Simulation summary

Within DD-r2SCANH with spin-orbit coupling, potassium thioarsenate (Pnma) is found to have a calculated Eg of 4.4 eV.
ScCoGa5 (P4/mmm) was studied in DFT (PBE), where its enthalpy of formation equals -0.4 eV per atom.
ScMgSn (I4/mmm) was studied in r2SCAN meta-GGA, where its enthalpy of formation equals -0.5 eV per atom.
TaNbMo2 (P2/m) was studied in optB86b-vdW, where its enthalpy of formation equals -0.1 eV per atom.
LiNiH2 (P4/mmm) was studied in r2SCAN meta-GGA, where its calculated Eg equals 0.0 eV.
In experiments on unstrained ZnS (zincblende, F-43m), the hole mass is 0.59 m_e (300 K). zincblende zinc sulphide (-3% (001) biaxial strain) was studied in optB88-vdW, where its directional harmonic mean hole mass ⟨1/mh*⟩⁻¹ equals 0.364 m0, its strain energy equals 10.78 meV per atom and its average in-plane normal stress (+ tensile, − compressive) equals -2.845 GPa.
Within r2SCAN+U, LiMnVO4 (Cmcm) is found to have a total magnetic moment per atom of 0.0 μ_B/atom.
Bi2O3 (P-3m1) was studied in r2SCAN+rVV10, where its lowest optical phonon frequency at Γ equals -12 cm⁻¹ and its frequency of the highest optical mode at the Γ point (LO–TO splitting included) equals 517 cm⁻¹.
K3LiBe2F8 (P-3m1) was studied in r2SCAN meta-GGA, where its volumetric mass density equals 2.73 g cm⁻³ and its E_coh equals 4.67 eV per atom.
In experiments on SnSe (Pnma), the hole mass is 0.15 m_e (orthorhombic, density-of-states). Within a calculation of effective masses (r2SCAN on HSE06+D3's structure, without spin-orbit coupling), tin monoselenide (Pnma) is found to have a mean hole effective mass mh* of 0.16 m0, an electron density-of-states effective mass of 0.50 m0, a lightest principal electron mass of 0.06 m0, an electron effective mass in the heaviest direction of 1.57 m0, an energy separation to the next conduction band at the CBM of 2.67 eV and a m*_DOS,h of 0.37 m0.
Within DFT (PBEsol), Mg6BiSb3 (Cm) is found to have a G_VRH of 18.59 GPa, a Young's modulus (Voigt–Reuss–Hill average) of 48.91 GPa, a highest phonon frequency at q = 0 for the cell used in the calculation of 286.5 cm⁻¹, an enthalpy of mixing ΔH_mix from the P-3m1 end members Mg3Sb2 and Mg3Bi2 of 1.604 meV per atom, a Hill-averaged Poisson ratio of 0.315 and a polycrystalline longitudinal elastic wave velocity vl of 3.888 km s⁻¹.
20-micron 2H-C at a doping level of 4e15/cm³ was studied in VASP (mBJ), where its V_(BR) equals 3790 V, its electric field F at αe = 10⁴ cm⁻¹ equals 6.21 MV/cm, its drift velocity of electrons at breakdown equals 1.46 10⁷ cm/s and its Eth for impact ionization by holes equals 7.21 eV.
Mn4FeCo3 (P4/nmm) was studied in r2SCAN meta-GGA, where its volume equals 12 Å3/atom.
As measured, unstrained SrZn2Sb2 (P-3m1) has a volume of 27.06 Å³/atom (diffraction). Within DFT (PBE), SrZn2Sb2 (P-3m1) (+4.5% (0001) biaxial strain) is found to have a volume of 29 Å3/atom.
ZnGa2P4 (C2) was studied in r2SCAN meta-GGA, where its total magnetic moment per atom equals 0.0 μ_B/atom.
Ru2SiP (P2_1) (non-spin-polarized) was studied in r2SCAN meta-GGA, where its volumetric mass density equals 7.96 g cm⁻³, its E_coh equals 5.67 eV per atom and its D(EF) equals 0.792 per eV per atom.